Simulation summary

- ScCo2Sn (P4/mmm): r²SCAN maximum local moment m_max 1.30 μ_B, spontaneous magnetization 0.00 T, absolute spin polarisation at the Fermi level 0.00 %, energy of the lowest non-ferromagnetic order relative to the ferromagnetic state -41 meV per magnetic atom; vs measured: ScCo2Sn (Fm-3m): saturation moment per atom = 0.255 μB (at 4.2 or 5 K); ScCo2Sn (Fm-3m): ordered moment = 0.55 μB (for Co, magnetization at 5 K)
- LiMnCoGe (#216): r²SCAN maximum local moment m_max 3.48 μ_B, spontaneous magnetization 0.74 T, absolute spin polarisation at the Fermi level 89 %, energy of the lowest non-ferromagnetic order relative to the ferromagnetic state 44 meV per magnetic atom
- NaCaFeReO6 (#4): r²SCAN maximum local moment m_max 3.72 μ_B, spontaneous magnetization 0.42 T, absolute spin polarisation at the Fermi level 100 %, energy of the lowest non-ferromagnetic order relative to the ferromagnetic state 11 meV per magnetic atom
- NiSbO(PO4) (#2): r2SCAN+U+rVV10 maximum local moment m_max 1.71 μ_B, spontaneous magnetization 0.00 T, energy of the lowest non-ferromagnetic order relative to the ferromagnetic state -3 meV per magnetic atom
- Ta2Si2N5 (#194): r²SCAN (remark: the magnetic order is undecided) maximum local moment m_max 0.10 μ_B, spontaneous magnetization 0.08 T, absolute spin polarisation at the Fermi level 72 %
- Sc3O5 (#1): r²SCAN maximum local moment m_max 0.58 μ_B, spontaneous magnetization 0.00 T, energy of the lowest non-ferromagnetic order relative to the ferromagnetic state -12 meV per magnetic atom
- Cu2V2Te3 (P63/mmc): r²SCAN maximum local moment m_max 2.60 μ_B, spontaneous magnetization 0.00 T, energy of the lowest non-ferromagnetic order relative to the ferromagnetic state -78 meV per magnetic atom
- MgPdV2O6 (#12): r2SCAN+U (remark: the magnetic order is undecided) maximum local moment m_max 0.39 μ_B, spontaneous magnetization 0.03 T, absolute spin polarisation at the Fermi level 68 %, energy of the lowest non-ferromagnetic order relative to the ferromagnetic state 0.0 meV per magnetic atom
- La3NiO4 (P-3m1): r²SCAN (remark: the magnetic order is undecided) maximum local moment m_max 0.24 μ_B, spontaneous magnetization 0.01 T, absolute spin polarisation at the Fermi level 25 %, energy of the lowest non-ferromagnetic order relative to the ferromagnetic state 1 meV per magnetic atom
- InMoO3 (#2): r2SCAN+U maximum local moment m_max 1.64 μ_B, spontaneous magnetization 0.00 T
- Nd4Cu5O11 (#12): r2SCAN+U (remark: 4f moments left out) maximum local moment m_max 0.61 μ_B, spontaneous magnetization 0.00 T
- EuRhGaGe (#62): r²SCAN (remark: the magnetic order is undecided) maximum local moment m_max 6.74 μ_B, spontaneous magnetization 0.00 T, absolute spin polarisation at the Fermi level 0.00 %, energy of the lowest non-ferromagnetic order relative to the ferromagnetic state -3 meV per magnetic atom
- Li2FeIn2O5 (Cm): r2SCAN+U (remark: the magnetic order is undecided) maximum local moment m_max 3.46 μ_B, spontaneous magnetization 0.00 T, energy of the lowest non-ferromagnetic order relative to the ferromagnetic state -1 meV per magnetic atom
- Ni21Ge2B6 (#225): r²SCAN maximum local moment m_max 0.59 μ_B, spontaneous magnetization 0.06 T, absolute spin polarisation at the Fermi level 15 %, energy of the lowest non-ferromagnetic order relative to the ferromagnetic state 31 meV per magnetic atom
- layered Li2MnO3 (#12): r2SCAN+rVV10 maximum local moment m_max 2.47 μ_B, spontaneous magnetization 0.00 T, energy of the lowest non-ferromagnetic order relative to the ferromagnetic state -1 meV per magnetic atom; vs measured: ordered moment = 2.345 μB (for Mn, 6 K, neutron powder diffraction)
- Ni2HfO5 (#55): HSE maximum local moment m_max 1.63 μ_B, spontaneous magnetization 0.00 T, energy of the lowest non-ferromagnetic order relative to the ferromagnetic state -3 meV per magnetic atom
- NiOs2O6 (#150): r²SCAN maximum local moment m_max 1.52 μ_B, spontaneous magnetization 0.09 T, absolute spin polarisation at the Fermi level 9 %
- Cr2Cu5Ga3 (#11): r²SCAN maximum local moment m_max 3.33 μ_B, spontaneous magnetization 0.00 T, absolute spin polarisation at the Fermi level 1 %, energy of the lowest non-ferromagnetic order relative to the ferromagnetic state -247 meV per magnetic atom
- Mo7N8 (#10): r²SCAN maximum local moment m_max 0.89 μ_B, spontaneous magnetization 0.00 T, absolute spin polarisation at the Fermi level 0.00 %, energy of the lowest non-ferromagnetic order relative to the ferromagnetic state -67 meV per magnetic atom
- PuNiIn5 (#123): r²SCAN maximum local moment m_max 5.26 μ_B, spontaneous magnetization 0.00 T, absolute spin polarisation at the Fermi level 0.00 %, energy of the lowest non-ferromagnetic order relative to the ferromagnetic state -138 meV per magnetic atom
- CoZr15O32 (#1): r²SCAN maximum local moment m_max 3.01 μ_B, spontaneous magnetization 0.00 T, energy of the lowest non-ferromagnetic order relative to the ferromagnetic state -2 meV per magnetic atom
- Tl3MnO3 (P-1): r2SCAN+U maximum local moment m_max 3.20 μ_B, spontaneous magnetization 0.00 T, energy of the lowest non-ferromagnetic order relative to the ferromagnetic state -11 meV per magnetic atom